| formula | space group | system | functional | result | measured |
|---|---|---|---|---|---|
| YPt2Zn | Pnma | - | r2SCAN | spectral reflectance R(λ) at 450 nm 55 %; spectral reflectance R(λ) at 550 nm 54 %; spectral reflectance R(λ) at 633 nm 51 %; spectral reflectance R(λ) at 650 nm 51 % | - |
| Nb$_2$MoO$_6$ | C2/m | - | r2SCAN+U | mean Bader charge on niobium atoms 2.65 e; mean Bader charge on molybdenum atoms 2.05 e; mean Bader charge on oxygen atoms -1.22 e | - |
| LaZr3N4 | Cmmm | - | PBEsol | volume 13.1 A^3/atom | - |
| Rh2P | Fm-3m | - | r2SCAN | average linear thermal expansivity at T = 300 K 7.7 ppm/K; mean coefficient of linear thermal expansion from 300 to 1000 K 8.4 ppm/K; mean linear CTE at 300 K (full QHA) 8.0 ppm/K; Grüneisen parameter γ at 300 K 2.08; thermal pressure slope α$_V$·K$_T$ at 300 K 5.6 MPa/K; volumetric expansion from zero-point vibrations relative to the static lattice 0.44 % of volume | - |
| AgSnTe2 | P4/mmm | - | r2SCAN | bulk modulus 53 GPa | - |
| NdB$_4$ | P4/mbm | - | r2SCAN | formation energy -0.64 eV atom⁻¹ | formation enthalpy -266 kJ/mol (at 298 K) |
| ordered Hf$_{2.5}$Zr$_{0.5}$Co$_2$ | P4/mmm | Ni-for-Co substitution (14-fold site), substituted fraction x = 1/16 | PBEsol | near-Fermi-level density of states (DOS, window half-width ≈ 0.4 eV) 0.979 states/eV per atom; near-E$_F$ spin polarization -3.85 %; largest on-site spin moment 0.644 Bohr magnetons | - |
| CaScPt | Pnma | - | r2SCAN | volume 23.3 A^3/atom | - |
| BeCdO$_2$ | I$\bar{4}$2d | +2% axial strain in the [100] direction | LDA | calculated band gap 1.39 eV | - |
| Pd3Zn2Al | P-3m1 | - | r2SCAN | bulk modulus 164 GPa | - |
| Mn13Fe3 | Amm2 | - | r2SCAN | ρ 6.79 g/cm3; ΔE vs. competing phases 45 meV/atom; energy of cohesion 3.45 eV atom⁻¹; total density of states (TDOS) at E$_F$ 0.65 per eV per atom | - |
| Au$_2$Sb | Fm$\bar{3}$m | - | HSEsol | near-Fermi-level density of states (DOS, window half-width ≈ 0.2 eV) 0.289 states/eV per atom; Fermi-surface average of v$_F$ 11.35 10⁵ m/s | - |